Calculations on Sr2FeSbO6 (P21/c) with GGA-PBE yield a density of 5.79 g/cm³, an energy above competing phases of 12 meV/atom and a cohesive energy of 5.01 eV/atom.
With r²SCAN, we obtain for CsIn3O5 (Pmmm) a net moment of 0.00 μB per atom.
Calculations on KBr2Cl (P4/mmm) with an independent-particle absorption spectrum (r2SCAN+rVV10, shifted to HSE06's gap) yield a birefringence at 589 nm of 1.237 and a computed height of the onset of absorption above the band gap of 0.77 eV.
With r²SCAN, we obtain for rhombohedral Ni$_3$HgSnS$_2$ (R$\bar{3}$m, rhombohedral) a net moment of 0.00 μB per atom.
Calculations on rhombohedral CoWF$_6$ (R$\bar{3}$, rhombohedral) (transition: Curie) with r2SCAN+U fit to orders, Monte Carlo yield a Curie temperature by the fit to orders of 82 K.
When ZnSiAs2 (I-42d) is measured, the formation enthalpy is -92.9 kJ/mol. Calculations on chalcopyrite ZnSiAs$_2$ with HSE yield an energy of formation of -0.27 eV per atom.
With r2SCAN+rVV10, we obtain for ZrIrSi3 (I4mm) a density of states within about 0.2 eV of the Fermi level of 0.350 states/eV per atom.
With r²SCAN, we obtain for rhombohedral AgC$_4$N$_3$ (R$\bar{3}$c, rhombohedral) an energy of formation of 0.53 eV per atom.
Calculations on 800 °C-grown GaAs + 43% AlAs alloy (anion share 0.5, Mg dopant at 10^18.2 atoms/cm³) with HSE (33% exact exchange) defect energies in mass action yield a log10 of the holes per cm³ of 18.03 and a supersaturation of -0.0885 eV.
Experiment gives unstrained CaF2 (fluorite, Fm-3m) a smallest direct gap of 11.7 eV (single crystal, Γ15-Γ1 interband transition, above exciton peak, reflection spectra). Calculations on CaF2 (Fm-3m) (+1% uniaxial strain along [001]) with HSE06@PBE yield a computed smallest direct gap of 9.725 eV.
Calculations on Y3Pt2HgIn3 (P-62m) with r²SCAN yield an energy of formation of -0.93 eV per atom.
Calculations on CrB-type NbB (+3.38% shear strain between [010] and [001]) with GGA-PBEsol yield a density of states within about 0.2 eV of the Fermi level of 0.237 states/eV per atom, a mean Fermi velocity of 5.891 10⁵ m/s, a Drude plasma energy (mean over directions) of 4.857 eV, a resistivity times mean free path, ρλ (mean over directions) of 14.03 10⁻¹⁶ Ω m², an energy relative to the unstrained cell of 7.946 meV/atom and a shear stress of 6.742 GPa.
As measured, CsI (Pm-3m) has a band gap of 6.2 eV. With HSE06@PBE, we obtain for B2 CsI a computed band gap of 4.68 eV.
Calculations on orthorhombic Rb$_3$Li$_2$I$_5$ (Imm2, orthorhombic) with r2SCAN+rVV10 yield a volume of 37.4 Å³ per atom.
Calculations on SrRh2P2 (I4/mmm) (no spin) with r²SCAN yield an energy of formation of -1.05 eV per atom.
Calculations on tetragonal In$_2$GaN$_3$ (I$\bar{4}$m2, tetragonal) with GGA-PBEsol yield a bulk modulus of 149 GPa.